Computed values

According to r2SCAN, BPSi₂ [I4̄2d, tetragonal] has a volume of 15.2 Å³/atom.
According to PBEsol, Hg₄Se₄SnTe₂Zn [Cm, monoclinic] (P = 4 GPa) has a volume of 25.5 Å³/atom.
According to r2SCAN, Mg2Rh5GaB2 [P4/mbm] has a volume of 12.7 Å³/atom.
At the PBEsol level, the barium strontium cobalt phosphide BaSrCo₄P₈ [P4/mmm, tetragonal] shows a volume of 16.6 Å³/atom.
At the r2SCAN+rVV10 level, Ti2AlN [P63/mmc] shows a volume of 13.0 Å³/atom.
At the r2SCAN level, Ta5Co [Cmmm] shows a volume of 16.7 Å³/atom.
According to HSE06, LiYSTe [P3m1] has a volume of 26.5 Å³/atom.
According to r2SCAN, the titanium silicide Ti₅Si [Cmmm, orthorhombic] has a volume of 16.1 Å³/atom.
According to HSE06, Cd₄Mg₂S₄SeTe [Cm, monoclinic] has a volume of 26.6 Å³/atom.
As measured, H2NaO8P2Sc (Cc) has a volume of 11.67 Å³/atom (293 K, diffraction). According to r2SCAN, H₂NaO₈P₂Sc [Cc, monoclinic] has a volume of 11.6 Å³/atom.
At the r2SCAN0 level, CdEuGeS₄ [Ama2, orthorhombic] shows a volume of 24.4 Å³/atom.
At the r2SCAN level, the silver zirconium oxide AgZrO₃ [Pc, monoclinic] shows a volume of 12.8 Å³/atom.
According to r2SCAN+U, the manganese oxide Mn₃O₅ [P1̄, triclinic] has a volume of 10.3 Å³/atom.
According to HSE06, Ta5V3N8 [Amm2] has a volume of 9.8 Å³/atom.
In the lab, V2Te2O9 (P21/c) shows a volume of 13.28 Å³/atom (diffraction). At the r2SCAN level, V2Te2O9 [P21/c] shows a volume of 13.4 Å³/atom.
In the lab, LiIrF6 (R-3) shows a volume of 12.60 Å³/atom (diffraction). According to r2SCAN, the lithium iridium fluoride LiIrF₆ [R3̄, rhombohedral] has a volume of 12.3 Å³/atom.